With r2SCAN, we obtain for niobium aluminum carbide (Nb3AlC2) (P6_3/mmc, No. 194) a bulk modulus of 213 GPa.

Calculations on barium manganese indium sulfide (Ba2MnInS5) (Cmc2_1, No. 36) with r²SCAN+rVV10 yield a bulk modulus of 46 GPa.

Calculations on ordered MgGe0.5Si0.5As2 (I-4, No. 82) with CAM-B3LYP yield a bulk modulus of 66 GPa.

Calculations on intermetallic Mg5Co6Al (Immm, No. 71) with MACE-MPA-0 (machine-learned potential) yield a bulk modulus of 87 GPa.

Calculations on intermetallic ScRhPb (Pnma, No. 62) with PBEsol yield a bulk modulus of 91 GPa.

Calculations on tantalum tungsten zirconium carbide (TaWZr2C4) (P2/m, No. 10) with PBEsol yield a bulk modulus of 301 GPa.

Calculations on lanthanum aluminum germanide (La2Al2Ge3) (C2/m, No. 12) with r2SCAN yield a bulk modulus of 71 GPa.

Calculations on vanadium iron phosphide (V5Fe4P4) (I4/m, No. 87) with r2SCAN yield a bulk modulus of 193 GPa.

Calculations on FeNi12Sn3 (P4/mmm) with r2SCAN yield a bulk modulus of 191 GPa.

With r2SCAN, we obtain for ZrSrSi2O7 (P2_1/c, No. 14) a bulk modulus of 108 GPa.

Calculations on cesium gold arsenide (Cs2AuAs) (Cmcm, No. 63) with r2SCAN yield a bulk modulus of 18 GPa.

With r2SCAN, we obtain for Bi2Al2Ti8KN3 (P4/mmm, No. 123) a bulk modulus of 73 GPa.

Experiment gives KZnF3 (Pm-3m) a bulk modulus of 77.6 GPa (from measured elastic constants). Calculations on perovskite KZnF3 (Pm-3m) with rev-vdW-DF2 yield a bulk modulus of 77 GPa.

With SevenNet-0 (machine-learned potential), we obtain for intermetallic NbZn2Co (P4/mmm, No. 123) a bulk modulus of 173 GPa.

With r2SCAN, we obtain for intermetallic RuSn2 (I4/mcm, No. 140) a bulk modulus of 133 GPa.

With MACE-MPA-0 (machine-learned potential), we obtain for intermetallic CuCoZnGa (F-43m, No. 216) a bulk modulus of 141 GPa.